DFT results

| compound | symmetry | system | theory | remark | result | observed |
|---|---|---|---|---|---|---|
| KGa(SO4)2 | C2/m | - | r²SCAN | - | cv at 298 K 0.648 J/g·K | - |
| PbSnV2O8 | C2/m | - | r2SCAN shifted to the HSE06 gap | - | RI (long-wavelength limit) 2.03; high-frequency dielectric constant ε∞ 4.14; 589 nm refractive index 2.10; Δn (long-wavelength limit) 0.126; birefringence at 589 nm 0.135; V-number 23 | - |
| Rb3LaBr6 | R-3 | - | SevenNet-0 (machine-learned potential) | without LO-TO splitting | maximum zone-center phonon frequency (no LO-TO splitting) 147 cm^-1 | - |
| Mn2AlB2 MAB phase | Cmmm | -2% uniaxial strain along [100] | PBEsol | - | V/N 8.8 Å3/atom | unstrained Mn2AlB2 (Cmmm): volume = 9.35 Å³/atom (diffraction) |